Simulation summary

crystal, space group, case, method, "ΔG_pbx (pH 7, 1.23 V) [eV/atom]", "mole fraction of constituent elements other than O and H leached or evolved as gas at 1.23 V, pH 7 [%]"
sodalite-type Ca4Al6O12S, I-43m, pH: 7, "a Pourbaix diagram (r2SCAN, with tabulated energies of ions and oxides)", 0.57, 46